Calculated properties

triclinic C₁₂H₂₄N₂Se₂ in P-1; HSE06+D3; calculated energy band gap 2.48 eV
tetragonal CeNiP₂Pd in P4/nmm; HSE06; calculated energy band gap 0.00 eV
monoclinic ordered Rb₀.₅Li₁.₅S in C2/m; HSE06; calculated energy band gap 4.14 eV
tetragonal Hf₄NiSb in P4/mcc; LDA; calculated energy band gap 0.00 eV
orthorhombic O₄ScW in Cmmm; HSE06; calculated energy band gap 1.59 eV
tetragonal Al₂HgNi₃ in P4/mmm; HSE06; calculated energy band gap 0.00 eV
triclinic Bi₇O₂₄Ti₆Y in P1; HSE06; calculated energy band gap 3.65 eV
rhombohedral O₈Rh₃Zn₃ in R-3m; HSE06; calculated energy band gap 0.00 eV
tetragonal Se₂Ta₃ in I4/mmm; HSE06; calculated energy band gap 0.00 eV
rock salt NSc in Fm-3m, biaxial ε_∥ = +3%, (110) plane; r2SCAN; calculated energy band gap 0.23 eV; vs experiment: unstrained NSc (rock salt, Fm-3m): band gap = 1.2 eV (ARPES)
stannite-type Cu₂GeHgS₄; HSE06; calculated energy band gap 1.18 eV; vs experiment: Cu2GeHgS4 (high-temperature orthorhombic, Pmn21): band gap = 1.6 eV
orthorhombic CdK₂O₂ in Pbcn; DD-r2SCANH with spin-orbit coupling; calculated energy band gap 4.06 eV
tetragonal BaTiO3 in P4mm; PBEsol; calculated energy band gap 1.84 eV; vs experiment: band gap = 3.2 eV (tetragonal)
tetragonal CuDy₂Ga in P4/mmm, uniaxial [001] strain of -0.75%; HSE06 (remark: not the ground state); calculated energy band gap 0.00 eV
beta-GaS, using the r2SCAN-rVV10 relaxed structure; G0W0 from r2SCAN, plus r2SCAN's shift by spin-orbit coupling; calculated energy band gap 2.76 eV; vs experiment: band gap = 2.5 eV
orthorhombic FeIr₂Ni₅ in Pbam; HSE06; calculated energy band gap 0.00 eV
NiF4 in C2/m; HSE06; calculated energy band gap 5.29 eV
GdRuCu in Imma; r2SCAN; calculated energy band gap 0.00 eV
Fr2LiSbCl6 in Fm-3m; HSE06; calculated energy band gap 3.75 eV
monoclinic CrSiF₆·4H₂O in P2₁/c; HSE06; calculated energy band gap 4.57 eV
monoclinic KLiMgTe₂ in Cm; LDA; calculated energy band gap 1.61 eV
monoclinic Br₆K₂Os in C2/m, (110) surface plane, 11.7 Å slab; HSE06; calculated energy band gap 1.40 eV
Li10Mg4O9 in P42/nmc; r2SCAN; calculated energy band gap 4.67 eV
tetragonal Ag₈Au in I4/mmm, ε_biax = +1.5% in the (001) plane, all other strains zero; PBEsol; calculated energy band gap 0.00 eV
trigonal Br₉CaCd₂Cs₃ in P-3m1; HSE06; calculated energy band gap 3.24 eV
Ti3N4 in C2/m, on the lattice of Hf3N4; PBEsol; calculated energy band gap 0.41 eV; vs experiment: unstrained Ti3N4 (phase not stated): optical gap = 0.93 eV
rhombohedral Hf₃N₆W in R-3; r2SCAN; calculated energy band gap 1.67 eV
TeO2 in Pnma; HSE06; calculated energy band gap 4.25 eV; vs experiment: TeO2 (α, P41212): optical gap = 3.75 eV
monoclinic F₂FeLi₃O₂ in P2/c; HSE06; calculated energy band gap 3.60 eV
cubic Ra₂CmRuO₆ in Fm-3m; HSE06; calculated energy band gap 1.59 eV
tetragonal MnPd₆Ti in P4/mmm; BEEF-vdW; calculated energy band gap 0.00 eV
orthorhombic ordered CaSiAs₀.₅P₁.₅ in Cmm2; HSE06; calculated energy band gap 0.34 eV